How well do first-principles methods describe δ-WC?

### Poisson's ratio
| source | value | notes |
|---|---|---|
| experiment | 0.22 | 298 K |
| experiment | 0.21 | ceramic, typical value |
| LDA | 0.211 | calculated |
| vdW-DF-cx | 0.209 | calculated |
| PBE0 | 0.197 | calculated |
| PBE+D3 | 0.206 | calculated |
| r2SCANh | 0.202 | calculated |
| optB88-vdW | 0.21 | calculated |
| MACE-MPA-0 (machine-learned potential) | 0.28 | calculated |
| PBEsol | 0.209 | calculated |
| BLYP | 0.209 | calculated |
| PBE | 0.204 | calculated |
| r2SCAN0 | 0.197 | calculated |
| BEEF-vdW | 0.204 | calculated |
| HSE06 | 0.198 | calculated |
| OFR2 | 0.211 | calculated |

### Lattice constant a
| source | value | notes |
|---|---|---|
| experiment | 2.906 Å | diffraction |
| optB86b-vdW | 2.912 Å | calculated |
| LDA | 2.884 Å | calculated |
| MS2 | 2.9 Å | calculated |
| revTPSS | 2.899 Å | calculated |
| HSE06 | 2.896 Å | calculated |
| optB88-vdW | 2.925 Å | calculated |
| PBE0 | 2.899 Å | calculated |
| r2SCAN | 2.912 Å | calculated |
| r2SCAN+rVV10 | 2.907 Å | calculated |
| PBEsol | 2.899 Å | calculated |
| PBE | 2.922 Å | calculated |
| r2SCAN+D4 | 2.907 Å | calculated |
| revPBE+D3 | 2.893 Å | calculated |
| RPBE | 2.933 Å | calculated |

### Entropy at 300 K
| source | value | notes |
|---|---|---|
| experiment | 32.091 J/(mol K) | standard entropy, 298 K |
| experiment | 34 J/(mol K) | standard entropy, α, single crystal |
| experiment | 7.74 cal/(mol K) | standard entropy, 298 K |
| experiment | 32.38 J/(mol K) | standard entropy, 298 K |
| PBEsol | 31.54 J/(K mol WC) | calculated |
| PET-OMAD-S (machine-learned potential) | 32.24 J/(K mol WC) | calculated |